{"formula": "Zr5O2", "sg": "C2/c", "xc": "r²SCAN", "interband imaginary permittivity ε″ at 3 eV": 15, "interband imaginary permittivity ε″ at 5 eV": 8.5}
{"formula": "Hg3SbI3", "sg": "No. 6", "xc": "r²SCAN+rVV10", "volume per atom [Å3/atom]": 37.4}
{"formula": "ordered CrSe0.5S1.5", "sg": "No. 156", "xc": "r²SCAN+rVV10", "net magnetic moment μ [Bohr magnetons per atom]": 0.00}
{"formula": "SbO5S", "sg": "No. 2", "xc": "r²SCAN", "electron DOS mass m_de [m_0]": 1.1, "conduction-band effective DOS at room temperature [cm⁻³]": 2.8e+19, "gap to the next-higher conduction band [eV]": 1.58, "effective mass (holes) [m_0]": 1.3, "hole density-of-states effective mass [m_0]": 2.7, "effective density of states in the valence band at room temperature [cm⁻³]": 1.1e+20}
{"formula": "HoO2H2Cl", "sg": "No. 11", "xc": "r²SCAN+rVV10", "electron effective mass along an axis tilted 7 degrees from [101] [m_0]": 0.78, "electron effective mass along the b axis [m_0]": 0.83, "electron effective mass along an axis tilted 11 degrees from [10−1] [m_0]": 1.8}
{"formula": "SnPtZr6", "sg": "No. 200", "xc": "r²SCAN", "d_NN(Zr–Zr) [Å]": 2.67, "Zr–Pt nearest-neighbor distance [Å]": 3.07, "Zr–Sn nearest-neighbor distance [Å]": 3.11}
{"formula": "Al2CrV3C2", "sg": "No. 156", "xc": "r²SCAN", "Cr–C nearest-neighbor distance [Å]": 1.98, "V–C nearest-neighbor distance [Å]": 2.01, "Cr–Al nearest-neighbor distance [Å]": 2.71, "V–Al nearest-neighbor distance [Å]": 2.72}
{"formula": "VWS3Se", "sg": "No. 156", "case": "P_S center (site 1 of 6), 1 in 18", "xc": "HISS", "total magnetic moment per cell [Bohr magnetons]": 6.087, "max. atomic spin moment m_s [Bohr magnetons]": 1.194}
{"formula": "BaPtO3", "sg": "P63mc", "xc": "r²SCAN", "energy above the ground-state hull [meV atom⁻¹]": 23, "cohesive energy [eV/atom]": 4.96, "crystal density [g/cm^3]": 8.07, "formation enthalpy with spin-orbit coupling [eV/atom]": -1.730}
{"formula": "Ti3PdC", "sg": "Imma", "xc": "r²SCAN", "principal component of the electric field gradient at the palladium site [×10²¹ V/m²]": -5.16, "EFG asymmetry parameter η at the Pd site": 0.77, "size of the Pd NMR quadrupolar coupling C_Q [MHz]": 82.4, "position of the highest-frequency peak in the palladium NQR spectrum [MHz]": 22.6, "principal component of the electric field gradient at the carbon site [×10²¹ V/m²]": -0.15, "EFG asymmetry parameter η at the C site": 0.43}
{"formula": "alpha-copper(I) gallium oxide", "xc": "PBEsol", "volume per atom [Å3/atom]": 10.9, "experimental value": "volume = 11.32 Å³/atom (diffraction)"}
{"formula": "α″-Fe8N", "xc": "r²SCAN + spin-orbit coupling", "N orbital magnetic moment (spin quantization axis along c) [Bohr magnetons]": -0.002}
{"formula": "MgCu2SiTeSe3", "sg": "No. 8", "case": "at 600 K", "xc": "r²SCAN", "lattice thermal conductivity [W/(m·K)]": 1.9, "lattice contribution to thermal conductivity in the isotopically pure limit [W/(m·K)]": 2.0, "polycrystalline lattice thermal conductivity (100 nm grain size) [W/(m·K)]": 1.2, "lattice thermal diffusivity [mm²/s]": 1.1, "isochoric heat capacity Cv [MJ/(m³ K)]": 1.74, "anharmonic linewidth/frequency (heat-capacity-weighted, %)": 5.6}
{"formula": "Cs3As2Br6Cl3", "sg": "No. 164", "xc": "r²SCAN+rVV10", "size of the Br NMR quadrupolar coupling C_Q [MHz]": 312, "position of the highest-frequency peak in the bromine NQR spectrum [MHz]": 156, "principal component of the electric field gradient at the chlorine site [×10²¹ V/m²]": 14.1, "EFG asymmetry parameter η at the Cl site": 0.01, "size of the Cl NMR quadrupolar coupling C_Q [MHz]": 27.8, "position of the highest-frequency peak in the chlorine NQR spectrum [MHz]": 13.9}
{"formula": "SnMgF4", "sg": "No. 2", "case": "conduction-band electrons", "xc": "HSE06 + spin-orbit coupling", "maximum PF/τ at room temperature [×10¹⁰ W/(m K² s)]": 24, "maximum PF/τ at 600 K [×10¹⁰ W/(m K² s)]": 47, "maximum PF/τ at 900 K [×10¹⁰ W/(m K² s)]": 59}
{"formula": "In3Zn2Ti4", "sg": "No. 12", "xc": "r²SCAN", "resistivity × MFP, worst axis [×10⁻¹⁶ Ω m²]": 65.7}